Simulation summary

DFT-r2SCAN predicts that SrCuScSe2S (Cmcm) has a bulk modulus of 63 GPa. PET-OMAD-S (machine-learned potential) predicts that Ca2MgNBi (P4/mmm) has a bulk modulus of 63 GPa. PET-OMat-S (machine-learned potential) gives La2AuSb (P4/mmm) a bulk modulus of 58 GPa. DFT-r2SCAN gives Li2PtO2 (Immm) a bulk modulus of 103 GPa. DFT-r2SCAN gives CrSi2 (I4/mmm) a bulk modulus of 215 GPa. In the lab, CrSi2 (P6222) shows a bulk modulus of 172 GPa (single crystal). MACE-MPA-0 (machine-learned potential) gives MoCo5 (Cmmm) (on the lattice of FeCo5) a bulk modulus of 246 GPa. vdW-DF3-opt2 predicts that BaInAl (I4/mmm) has a bulk modulus of 28 GPa. DFT-r2SCAN predicts that K2Ag(CO3)2 (C2/m) has a bulk modulus of 32 GPa. DFT-r2SCAN gives CoScTe (F-43m) a bulk modulus of 121 GPa. DFT-r2SCAN gives Y2Sc2Sn2C (I4/mmm) a bulk modulus of 80 GPa. r2SCAN+rVV10 predicts that Ba4P2Se (I41/amd) has a bulk modulus of 24 GPa. PET-OMat-S (machine-learned potential) predicts that CoPd5 (R32) has a bulk modulus of 156 GPa. DFT-PBEsol predicts that Mg2Zn5Te7 (R3m) has a bulk modulus of 45 GPa. PET-MAD-S 1.6 (machine-learned potential) gives Rb4SSe (P4/mmm) a bulk modulus of 16 GPa. DFT-r2SCAN gives Y4Ni3Ru (P4/mmm) a bulk modulus of 96 GPa. DFT-PBEsol gives Ti4CuZn (P4/mmm) a bulk modulus of 129 GPa. DFT-r2SCAN predicts that LaCu2Al4Si (Pmm2) has a bulk modulus of 94 GPa. DFT-PBEsol gives PdAl5 (I4/mcm) a bulk modulus of 100 GPa. CHGNet 0.3.0 (machine-learned potential) gives La2Hf2O7 (C2/m) a bulk modulus of 100 GPa. DFT-r2SCAN predicts that hcp Dy (P63/mmc) has a bulk modulus of 42 GPa. As measured, it has a bulk modulus of 38.4 GPa. DFT-r2SCAN predicts that Ca3MgNi8 (R3m) has a bulk modulus of 108 GPa. PET-OMAD-S+D3(BJ) (machine-learned potential) gives Mg3Zn3Se4Te2 (P3m1) a bulk modulus of 52 GPa. DFT-r2SCAN predicts that CaMgB14 (Imma) has a bulk modulus of 189 GPa. DFT-r2SCAN gives HfSnAs2 (P-6m2) a bulk modulus of 62 GPa.